Simulation summary

| Compound | Symmetry | Case | Method | Remark | Result | expt. |
|---|---|---|---|---|---|---|
| La-Au-Ag compound LaAu2Ag2 | #139 | (100) slab, 8.0 Å thick | WC | doubtful | density of states within about 0.2 eV of the Fermi level 0.442 states/eV per atom | - |
| Li2In2GeS6 | #9 | p-type transport | HSE06 with spin–orbit coupling | - | highest power factor over relaxation time (300 K) 7.7 ×10¹⁰ W/(m K² s); highest power factor over relaxation time (600 K) 19 ×10¹⁰ W/(m K² s) | - |
| ordered Mg0.25Zn0.75O | #31 | Li atom occupying a Mg lattice site, optimal growth conditions for forming the defect | r2SCAN with HSE06 band edges | further charges may be stable | formation energy with Fermi level at valence band top (charge +1) 1.81 eV; formation energy with Fermi level at valence band top (charge 0) 1.46 eV; formation energy with Fermi level at valence band top (charge -1) 2.29 eV | - |
| CaV2O(PO4)2 | #62 | 300 K | r2SCAN+U | - | lattice thermal conductivity within one 100 nm grain (a) 1.9 W/(m K); lattice thermal conductivity within one 100 nm grain (b) 2.4 W/(m K); lattice thermal conductivity within one 100 nm grain (c) 1.1 W/(m K) | - |
| Fe-Rh-Au-Ga compound FeRh4AuGa2 | #123 | +3% biaxial strain parallel to (001) | PET-OMat-S (machine-learned potential) | doubtful: it relaxed to a cell whose proportions differ from the given one's by over 8% | energy relative to the unstrained cell 8.148 meV/atom; mean in-plane stress, positive in tension 3.141 GPa | - |
| BaMg3(CO3)4 | #155 | - | r²SCAN | - | electronic permittivity 2.68; refractive index 1.64; birefringence 0.156; reflectance below the gap 0.058; electronic polarisability 18.7 Å³ per formula unit; highest polar longitudinal frequency 1631 cm-1 | - |
| calcium manganese cobalt arsenide CaMnCoAs2 | #8 | - | r²SCAN | - | bulk modulus 56 GPa | - |
| Y8CoIn3 | P63mc | (10-10) surface, ending in 2 Y over Y | r²SCAN | - | moment within spheres of topmost atoms (Co) 0.16 μB | - |
| lead zinc selenide PbZn3Se4 | #160 | - | GGA-PBEsol | doubtful | mean electronic relative permittivity 8.377; long-wavelength refractive index (mean over directions) 2.894 | - |
| Rb2Cd(SeO3)2 | R-3m | - | r²SCAN | - | rms displacement at 298 K (Rb, c) 0.121 Å; rms displacement at 298 K (Rb, perpendicular to c) 0.138 Å; rms displacement at 298 K (Cd, c) 0.110 Å; rms displacement at 298 K (Cd, perpendicular to c) 0.095 Å; rms displacement at 298 K (Se, c) 0.100 Å; rms displacement at 298 K (Se, perpendicular to c) 0.098 Å | - |
| C5H14Cl2N2O3Pt | P-1 | - | r2SCAN+rVV10 | - | mean Bader basin volume (N) 8.9 Å³; mean Bader basin volume (H) 4.9 Å³; mean Bader basin volume (Pt) 21.0 Å³; mean Bader basin volume (C) 8.5 Å³; mean Bader basin volume (O) 16.6 Å³; mean Bader basin volume (Cl) 29.1 Å³ | - |
| SrCaCuSe3 | Cmcm | - | r2SCAN+rVV10 | - | plasma frequency 1.84 eV; rms Fermi velocity 2.21 ×10⁵ m/s; resistivity times mean free path 33.8 ×10⁻¹⁶ Ω m²; lowest plasma frequency 1.18 eV; highest plasma frequency 2.46 eV; resistivity times mean free path along best axis 20.1 ×10⁻¹⁶ Ω m² | - |
| ordered ZrPdCuIn0.5Al0.5 | #115 | - | r²SCAN | - | permittivity at 633 nm (ε1) -0.20; permittivity at 633 nm (ε2) 13 | - |
| Ti-Ta-Nb-W compound TiTaNb2W4 | #12 | - | PET-OMat-S (machine-learned potential) | - | shear modulus (Hill average) 53.52 GPa; Young's modulus (Hill average) 148.5 GPa; Poisson's ratio (Hill average) 0.387; longitudinal speed of sound in a polycrystal 4.530 km/s; transverse speed of sound in a polycrystal 1.944 km/s; elastic Debye temperature 255.1 K | - |
| Y(SeO3)F | #11 | Zr atom occupying an Y lattice site | r2SCAN with HSE06 band edges | - | unpaired electrons (charge +1) 0.00; unpaired electrons (charge 0) 1; unpaired electrons (charge -1) 0.00 | - |
| hafnium selenide Hf2Se3 | #15 | - | r²SCAN | - | states at the Fermi level per eV per atom of its element (Hf 5d) 0.79; states at the Fermi level per eV per atom of its element (Se 4p) 0.12 | - |
| hafnium telluride Hf2Te3 | #160 | - | a learned potential, on a structure that the potential relaxed and DFT didn't | - | volume by a learned potential, on a structure that it relaxed and DFT didn't 26.81 Å³ per atom; formation energy by a learned potential, on a structure that it relaxed and DFT didn't -0.860 eV per atom; energy above rivals by a learned potential, on a structure that it relaxed and DFT didn't 99 meV per atom | - |
| BaAg3Sn | I4mm | 119Sn Mössbauer spectrum | r²SCAN | - | isomer shift against CaSnO3 or SnO2 (Sn) 1.88 mm/s; quadrupole splitting (Sn) -0.51 mm/s; field gradient Vzz (Sn) 6.12 ×10²¹ V/m²; field gradient's asymmetry (Sn) 0.00 | - |
| RbCrP2SeS6 | C2 | - | r2SCAN+rVV10 | - | mean Bader charge (Rb) 0.86 e; mean Bader charge (Cr) 1.42 e; mean Bader charge (P) 1.44 e; mean Bader charge (Se) -0.29 e; mean Bader charge (S) -0.81 e | - |
| h-BN | - | - | r2SCAN+rVV10 | - | isochoric specific heat at 298 K 0.783 J/(g K) | - |
| titanium iron cobalt antimonide Ti2FeCoSb2 | #115 | - | r²SCAN | - | mean Bader basin volume (Ti) 11.2 Å³; mean Bader basin volume (Fe) 15.3 Å³; mean Bader basin volume (Co) 15.7 Å³; mean Bader basin volume (Sb) 25.1 Å³ | - |
| Li3ErBi2 | P-3m1 | - | SevenNet-0 (machine-learned potential) | - | elastic constant C44 16.73 GPa; Poisson's ratio (Hill average) 0.329; longitudinal speed of sound in a polycrystal 2.960 km/s; transverse speed of sound in a polycrystal 1.495 km/s; elastic Debye temperature 176.3 K | - |
| SrGe2O5 | C2/c | electrons | HSE06 with spin–orbit coupling | - | highest power factor over relaxation time (300 K) 2.4 ×10¹⁰ W/(m K² s); highest power factor over relaxation time (600 K) 6.8 ×10¹⁰ W/(m K² s); highest power factor over relaxation time (900 K) 12 ×10¹⁰ W/(m K² s) | - |
| LiBrO4·3H2O | #186 | p-type transport | r2SCAN with spin–orbit coupling | - | Seebeck coefficient at 300 K (doping 1e+18 per cm³) 724 μV/K; Seebeck coefficient at 300 K (doping 1e+19 per cm³) 525 μV/K; Seebeck coefficient at 300 K (doping 1e+20 per cm³) 326 μV/K; Seebeck coefficient at 300 K (doping 1e+21 per cm³) 116 μV/K | - |
| Mg-Pd-Sn compound Mg2PdSn | #59 | - | r²SCAN | - | resistivity times mean free path along worst axis 26.0 ×10⁻¹⁶ Ω m² | - |
| zirconium platinum germanide Zr2PtGe2 | #127 | - | HSE | - | theoretical band gap 0.00 eV | - |
| Fm-3m ErSb(100) on F-43m YPtSb(100) | - | - | r2SCAN+rVV10 | this method failed a lab check: work of separation | work of separation 1.41 J/m² | - |
| Mg-Co-Ru-Sn compound MgCoRuSn | #216 | - | r²SCAN | - | net moment 0.00 μB per atom | - |
| YMg2Zn2 | I4/mmm | - | r²SCAN | - | field gradient Vzz (Y) 4.23 ×10²¹ V/m²; field gradient's asymmetry (Y) 0.00; field gradient Vzz (Mg) -0.84 ×10²¹ V/m²; field gradient's asymmetry (Mg) 0.00; quadrupole coupling size (Mg) 4.03 MHz; highest NQR line (Mg) 1.21 MHz | - |
| Cu2MnSiS4 | #121 | - | WC | - | largest spin moment on one atom 4.051 μB | Cu2MnSiS4 (Pmn21): ordered moment 4.1 μB (for Mn, 2 K, neutron powder diffraction) |
| PtTiCu2 | Cmmm | - | GGA-PBEsol | - | bulk modulus 186 GPa | - |
| Hf-Au-Zn compound Hf4AuZn | #123 | - | r²SCAN | - | absorption of a small sphere in water (400 to 700 nm) 12 μm²/μm³; absorption of a small sphere in water (700 to 1350 nm) 5.2 μm²/μm³ | - |